When L12 AlTi3 is calculated with PET-OMAD-S (machine-learned potential), the lowest Γ-point phonon frequency excluding acoustic modes (imaginary reported as negative) is 208.0 1/cm, the average linear thermal expansion coefficient at 300 K is 9.717 10⁻⁶/K, the heat-capacity-weighted average of the mode Grüneisen parameters at 300 K is 1.278, the heat capacity Cp at 300 K is 92.80 J/(mol K) and the standard entropy at 298.15 K is 113.08 J/(mol K). Experiment gives AlTi3 (P63/mmc) a linear thermal expansion coefficient of 12 10⁻⁶/K (296 to 1273 K).
We ran r²SCAN+rVV10 on Sn3P4 in R-3m and found that its hull distance is 94 meV per atom, its cohesive energy per atom is 3.48 eV/atom, its D(EF) is 0.21 per eV per atom, its band-structure Sommerfeld coefficient γ_band is 3.50 mJ/(mol K²), its ρ is 4.76 g/cc and its ΔHf (incl. SOC) is 0.035 eV/atom.
We ran r2SCAN meta-GGA on PtZnBa2O6 in Fm-3m and found that its hull distance is 27 meV per atom, its cohesive energy per atom is 4.62 eV/atom, its D(EF) is 0.31 per eV per atom, its band-structure Sommerfeld coefficient γ_band is 7.3 mJ/(mol K²), its ρ is 7.89 g/cc and its ΔHf (incl. SOC) is -1.814 eV/atom.
We ran r2SCAN meta-GGA on Al3CuY3 in C2/m and found that its hull distance is 30 meV per atom, its cohesive energy per atom is 4.31 eV/atom, its D(EF) is 0.63 per eV per atom, its band-structure Sommerfeld coefficient γ_band is 10.43 mJ/(mol K²) and its ρ is 4.28 g/cc.
When Sr3In3Ga in C2/m is calculated with r2SCAN meta-GGA, the hull distance is 29 meV per atom, the cohesive energy per atom is 2.76 eV/atom, the D(EF) is 0.39 per eV per atom, the band-structure Sommerfeld coefficient γ_band is 6.37 mJ/(mol K²) and the ρ is 5.01 g/cc.
We ran PBEsol+DMFT on the (010) face of Ni5Mg in Cmmm (10.7 Å film) and found that its Sommerfeld coefficient is 119.64 mJ/(mol K²).
When NbB2 in R-3m is calculated with r²SCAN with the coupling to phonons, the Sommerfeld coefficient γ (r2SCAN, SOC-corrected where applicable) is 0.83 mJ/(mol K²). In experiments on NbB2 (P6/mmm), the Sommerfeld coefficient is 2.331 mJ/(mol K²).
When ordered La3IrTe0.5Se1.5 in C2/m is calculated with r²SCAN+rVV10, the hull distance is 22 meV per atom, the cohesive energy per atom is 5.95 eV/atom, the D(EF) is 0.51 per eV per atom, the band-structure Sommerfeld coefficient γ_band is 7.14 mJ/(mol K²), the ρ is 7.55 g/cc and the ΔHf (incl. SOC) is -1.672 eV/atom.
When Al11Cr4 in P-1 is calculated with r2SCAN meta-GGA, the hull distance is 78 meV per atom, the cohesive energy per atom is 3.69 eV/atom, the D(EF) is 0.33 per eV per atom, the band-structure Sommerfeld coefficient γ_band is 11.7 mJ/(mol K²) and the ρ is 3.77 g/cc.
We ran r²SCAN, harmonic on α-AgGaO2 in R-3m and found that its ω_upper/ω_lower of the lowest phonon gap (r2SCAN, 1 if none) is 1.03, its DFT-r2SCAN zero point energy is 60.4 meV per atom and its entropy of lattice vibrations at 298 K at the r2SCAN level is 88.0 J/(mol K).
When Zn5Au5Cu2 in C2/m is calculated with r2SCAN meta-GGA, the hull distance is 24 meV per atom, the cohesive energy per atom is 2.86 eV/atom, the D(EF) is 0.24 per eV per atom, the band-structure Sommerfeld coefficient γ_band is 7.0 mJ/(mol K²), the ρ is 13.29 g/cc and the ΔHf (incl. SOC) is -0.183 eV/atom.
We ran r2SCAN meta-GGA on Pb2O3 in P2_1/c and found that its equilibrium volume at 300 K is 15.77 Å³/atom, its density at 300 K is 9.74 g/cc, its static bulk modulus B0 is 77 GPa, its K(T = 0 K) is 75 GPa, its K(T = 300 K) is 74 GPa and its Cp at 300 K is 108.0 J/(mol K). Experiment gives it a volume of 15.28 Å³/atom (diffraction), a density of 10.05 g/cm³ (298 K) and a heat capacity of 107.7 J/(mol K) (298.15 K).